First-principles data

r²SCAN+rVV10 run on niobium oxytribromide (P-421m, no. 113) finished: Bader partial charge averaged over Nb sites = 2.42 e, Bader partial charge averaged over O sites = -1.08 e, Bader partial charge averaged over Br sites = -0.45 e
DFT-r2SCAN run on TlLaO (P4/nmm) finished: imaginary part of the interband dielectric function at 3 eV = 11, imaginary part of the interband dielectric function at 5 eV = 3.9
DFT-r2SCAN run on chalcopyrite copper gallium diselenide, under 0.5 GPa finished: a = 5.597 angstrom, lattice constant c = 11.08 angstrom, density ρ = 5.574 g/cm³, mean nearest-neighbor separation = 2.409 angstrom, d_min(Cu–first shell) = 2.403 angstrom, longest Cu bond length in the first coordination shell = 2.403 angstrom [lab value: CuGaSe2 (chalcopyrite, I-42d) at ambient pressure: density = 5.56 g/cm³; CuGaSe2 (I-42d) at ambient pressure: a = 5.607, c = 10.99 Å]
DFT (LDA) run on Ga2Al2As3Sb (C2) finished: theoretical electronic band gap = 0.84 eV
DFT-r2SCAN run on B2 strontium sulfide (remark: without LO-TO splitting) finished: highest-frequency Γ mode without LO–TO splitting = 125 cm-1 [lab value: SrS (NaCl type, Fm-3m): zone-centre TO phonon = 194 cm⁻¹]
DFT-HSE06 run on CaAsP2 (P-1) finished: volume per atom = 21.2 Å^3/atom
DFT-r2SCAN run on Zn6AuCo (P4/mmm, no. 123) finished: shortest Co–Zn bond length = 2.64 angstrom, shortest Zn–Zn distance = 2.64 angstrom, shortest Au–Zn bond length = 2.66 angstrom
DFT-r2SCAN run on Mn2CrNb3 (P4/mmm, no. 123) finished: mean-field ordering temperature = 429 K, Weiss constant θ = 395 K
r²SCAN+rVV10 shifted to the HSE06 gap run on UFr2S3 (C2/m, no. 12) finished: n(0) = 2.11, high-frequency relative permittivity = 4.43, refractive index at a wavelength of 589 nm = 2.21, long-wavelength birefringence = 0.105, birefringence at a wavelength of 589 nm = 0.181, photon energy hν at the 1 per micron onset of direct absorption = 2.63 eV
DFT-r2SCAN run on Pt5ZrP (P4/mmm, no. 123) finished: density of states at the Fermi energy = 0.35 per eV per atom
DFT-HSE06 run on Ti4BaTe8 (R-3m, no. 166) finished: maximum absolute site-projected moment within Ti spheres = 0.83 Bohr magnetons
r²SCAN+U+rVV10 run on Ca2Cu(PO4)2 (P-1) finished: theoretical electronic band gap = 2.65 eV
r²SCAN shifted to the HSE06 gap run on V2CeSrO8 (I-4m2, no. 119) finished: photon energy hν at the 1 per micron onset of direct absorption = 3.08 eV, theoretical offset of the absorption onset above the band gap = 0.02 eV, photon energy hν at the 10 per micron onset of direct absorption = 3.16 eV, optical absorption coefficient for vertical transitions at a wavelength of 589 nm = 0.00 per μm, theoretical maximum power conversion efficiency of a 0.5 μm thick solar cell from direct absorption = 3.6 %
DFT-HSE06 run on sinoite (disilicon dinitride oxide), N_O-N_O finished: metastable ε(0/-) − Ev = 2.75 eV, metastable Ec − ε(0/-) = 3.85 eV, metastable ε(-/2-) − Ev = 2.69 eV, metastable Ec − ε(-/2-) = 3.92 eV
DFT-r2SCAN run on LaYIr2B2N2 (P4mm) finished: volume-normalised absorption cross-section of a small spherical particle in water over 400–700 nm = 14 μm²/μm³, volume-normalised absorption cross-section of a small spherical particle in water over 700–1350 nm = 8.5 μm²/μm³
DFT-PBEsol run on CaMn2P2 (P-3m1), +0.75% uniaxial strain along [0001] finished: total magnetic moment per atom = 0.67 Bohr magnetons per atom
DFT-r2SCAN run on RhZnAc2O6 (P21/c, no. 14) finished: theoretical smallest direct band-gap energy Eg,dir = 0.20 eV, theoretical band gap with SOC = 0.17 eV
DFT-r2SCAN run on Ta2MnRu5B2 (P4/mbm) finished: μ0M = 0.26 T, spin polarisation at the Fermi level = 43 %
r²SCAN+rVV10 with HSE06 band edges run on Ag2InAlSe4 (I-4), substitutional erbium on the silver site, 2a (0, 0, 0), allowed μi giving the lowest defect ΔHf (remark: further charges may be stable) finished: midgap formation energy = 1.67 eV
PET-MAD-S 1.6 (machine-learned potential) run on W3NbTa3 (Amm2, no. 38) finished: K0 = 167 GPa
BLYP run on europium hexaboride (Pm-3m, no. 221) finished: spin magnetic moment μS on the europium atom = 6.70 Bohr magnetons
DFT-r2SCAN run on strontium plutonate (Imma, no. 74) finished: b-axis electron effective mass = 3.1 m_e, electron m* (∥ a) = 36 m_e
DFT-r2SCAN run on RuB3 (P-6m2) finished: density ρ = 6.74 g/cm³, energy above the convex hull of competing phases = 72 meV/atom, energy of cohesion = 6.38 eV per atom, DOS at EF = 0.56 per eV per atom
DFT-r2SCAN run on CaBa2O3 (P-3m1, no. 164) finished: formation energy from the elements = -2.82 eV per atom